Calculated properties

r2SCAN+rVV10 run on K4CdAs2 in R-3m finished: atomic volume = 37.6 Å³ per atom [expt.: volume = 38.42 Å³/atom (diffraction)]
r2SCAN+rVV10 run on P42/mnm RuO2(110) on Fm-3m LiBr(100) finished: shortest nearest-neighbour distance across the interface = 1.90 Å, interface dipole barrier = 0.212 eV
DFT (PBEsol) run on Ba₃B₂Ti₃O₁₂ in P6̄2m, no. 189 (remark: doubtful: two programs disagree under PBEsol) finished: min. optical phonon freq. at Γ (imag. as negative) = -126.0 cm⁻¹
r2SCAN+rVV10 run on P6₃/mmc InGaO₃(0001)/P6₃/mmc AgCoO₂(0001) junction finished: work of separation per unit area = 0.938 J/m2, shortest nearest-neighbour distance across the interface = 2.06 Å, interface dipole barrier = 0.0552 eV
PET-OMAD-S (machine-learned potential) run on InAuSb₂ in Pmm2, no. 25 finished: atomic volume = 24.3 Å³ per atom
r2SCAN+rVV10 run on Pb(IO₃)₂ in Pbcn, no. 60 finished: mean atoms-in-molecules (AIM) basin volume for Pb = 21.2 Å³, mean atoms-in-molecules (AIM) basin volume for I = 15.2 Å³, mean atoms-in-molecules (AIM) basin volume for O = 14.5 Å³
DFT (r2SCAN) run on HfMoGa₂ in Pnma, no. 62 finished: maximum ρλ over the transport axes = 36.5 ×10⁻¹⁶ Ω m²
DFT (r2SCAN) run on Rb2LiCdF6 in Fm-3m, -0.5% biaxial strain in the (001) plane finished: crystallographic density D_x = 4.561 g/cm^3, average nearest-neighbor distance ⟨d_NN⟩ = 2.233 Å, shortest Rb–neighbor distance in the first coordination shell = 2.954 Å, maximum distance from Rb to its first-shell neighbors = 2.969 Å, strain perpendicular to the (001) plane = 0.503 %
DFT (r2SCAN) run on ScZr2Ni3 in P4/mmm finished: imaginary part of the interband dielectric function at 0.5 eV = 55, imaginary part of the interband dielectric function at 0.75 eV = 30, imaginary part of the interband dielectric function at 1 eV = 23, imaginary part of the interband dielectric function at 1.25 eV = 15, imaginary part of the interband dielectric function at 1.5 eV = 11, imaginary part of the interband dielectric function at 2 eV = 11
hybrid DFT (HSE06) run on Sc₃ZnO in Pm3̄m, no. 221 finished: min. optical phonon freq. at Γ (imag. as negative) = 147.0 cm⁻¹
DFT (r2SCAN) run on BaRh₂Sb₂ in P4/nmm, no. 129 finished: zz component of the Ba electric-field-gradient tensor in its principal axis system = 1.17 ×10²¹ V/m², asymmetry parameter of the electric field gradient at Ba = 0.00, unsigned quadrupole coupling constant (QCC) of Ba = 6.68 MHz, Ba NQR frequency ν_NQR (highest line) = 3.34 MHz
DFT (r2SCAN) run on Mn₃MoN₄ in I4̄2m, no. 121 (remark: not an altermagnet) finished: spin polarisation of the current along its most favourable direction = 0.00 %, maximum altermagnetic spin splitting = 0.00 eV, average altermagnetic spin splitting = 0.000 eV
DFT (PBEsol) run on LaY₃Hf₄O₁₄ in R3̄m, no. 166, (0001) biaxial strain, ε_∥ = -1.5%, ε_⊥ = 0 (remark: doubtful) finished: hole effective mass (harmonic mean over directions) = 0.753 m0
DFT (r2SCAN) run on Y₃Sc₂Ga₃O₁₂ in P31m, no. 157 finished: degree of flatness of the equilibrium particle shape = 1, mean surface energy of the equilibrium morphology = 1.19 J/m2, nanoparticle formation energy (size 5 nm) = -3.068 eV atom⁻¹
DFT (r2SCAN) run on Zr₅Ge₃ contact on Si(110) finished: interfacial energy = 0.364 J/m2
r2SCAN+rVV10 run on monolayer SnS₂/Sb(0001) finished: unrelaxed work of separation W_sep = 0.265 J/m2, monolayer–substrate separation = 3.342 Å, WF of the contact = 4.154 eV